Computed values

triclinic C$_9$H$_5$N (P$\bar{1}$, no. 2) by r²SCAN+D3(BJ) => first-shell H bond distance (max.) 1.085 angstrom
tetragonal SrTiN$_2$ (strontium titanium nitride) (P4/nmm, no. 129), $\mathrm{La_{Sr}}$ center, in the growth that favours it most by r²SCAN with HSE06 band edges (remark: further charges may be stable; Its formation energy is below zero at every Fermi level, so either the crystal takes up this defect in bulk, or a competing phase that would limit it isn't listed) => E$_f$(q = +1, E$_F$ = E$_{VBM}$) -2.11 eV, E$_f$(q = 0, E$_F$ = E$_{VBM}$) -0.16 eV
MgZrNi2Sb2 (I-42d), at 300 K by r2SCAN => frequency below which phonons contribute 50% of κ$_L$ 68 cm^-1, frequency below which phonons contribute 90% of κ$_L$ 138 cm^-1
orthorhombic La$_2$Ag$_2$Si$_3$ (lanthanum silver silicide) (Cmcm, no. 63) by r2SCAN => electric field gradient V$_{zz}$ at Ag -2.69 ×10²¹ V/m², EFG asymmetry (Ag) 0.25
BaAgAuF6 (C2, no. 5) by SevenNet-0 (machine-learned potential) => average volume per atom 18.4 A^3/atom
NdNi4Ag (F-43m, no. 216) by MACE-MPA-0 (machine-learned potential) => polycrystalline shear modulus in the Voigt-Reuss-Hill approximation 53.03 GPa, Young's modulus (Voigt–Reuss–Hill average) 139.2 GPa, elastic modulus C$_{11}$ 186.6 GPa, elastic modulus C$_{12}$ 92.68 GPa, elastic modulus C$_{44}$ 57.51 GPa, Voigt-Reuss-Hill Poisson ratio ν$_{VRH}$ 0.313
P$\bar{3}$m1 BaMg$_2$Sb$_2$(0001)/R$\bar{3}$ Ba$_2$BiSbO$_6$(0001) heterojunction by r²SCAN+rVV10 with HSE06 band edges => barrier height for holes going from BaMg$_2$Sb$_2$ to Ba$_2$BiSbO$_6$ 1.51 eV
trigonal O$_8$P$_2$PdSr (P$\bar{3}$, no. 147) by r2SCAN => ΔE$_f$ -2.15 eV/atom
orthorhombic AsCaFe$_2$N (Cmcm, no. 63) by r2SCAN => plasma frequency ω$_p$ 0.64 eV, root mean square (RMS) electron velocity on the Fermi surface 2.21 ×10⁵ m/s, ρ·λ 299 ×10⁻¹⁶ Ω m², minimum unscreened plasma frequency 0.35 eV, max. plasma freq. 0.88 eV, resistivity–mean free path product along the best axis 177 ×10⁻¹⁶ Ω m²
orthorhombic MgAlSi (magnesium aluminum silicide) (Pnma, no. 62), (100) surface, terminated by Mg over Al by r2SCAN => vacuum work function 3.25 eV
monoclinic DyKSe$_4$Si (P2$_1$, no. 4) by r²SCAN+rVV10 (remark: 4f levels left out) => calculated smallest direct gap 2.64 eV
TlFe3(SO4)2(OH)6 (R-3m) by r²SCAN+U => hull distance 0.0 meV atom⁻¹, ρ$_{calc}$ 4.00 g cm⁻³, formation energy per atom including spin-orbit coupling -1.452 eV/atom
monoclinic Na$_2$Cu$_2$PuS$_4$ (sodium copper plutonium sulfide) (C2/m, no. 12) by r2SCAN => electron occupation of the 3d subshell per copper atom 9.7, band center ε_3d − E$_{VBM}$ of occupied Cu states -2.17 eV, electron occupation of the 6d subshell per plutonium atom 2.5, electron occupation of the 5f subshell per plutonium atom 5.1, band center ε_5f − E$_{VBM}$ of occupied Pu states -1.46 eV, electron occupation of the 3p subshell per sulfur atom 4.8
Sc2Pd2Ge3 (Cmcm) by PBEsol (remark: without LO-TO splitting) => top zone-centre optical mode 299 cm^-1
monoclinic Zr-Au-Fe-Co compound Zr$_3$Au$_6$Fe$_2$Co (C2/m, no. 12), on the lattice of Zr3Ir6Fe2Co by PET-OMat-S (machine-learned potential) => lowest zone-center optical phonon frequency (negative if imaginary) 50.41 cm^-1
hexagonal U-Rh-Al compound URhAl (P$\bar{6}$2m, no. 189), +2.25% uniaxial strain along [0001], other dimensions held by PBEsol => magnetic moment 0.63 Bohr magnetons per atom [observed: unstrained URhAl (P-62m): saturation moment per atom = 0.35 μB (single crystal, 2 K, SQUID magnetometry)]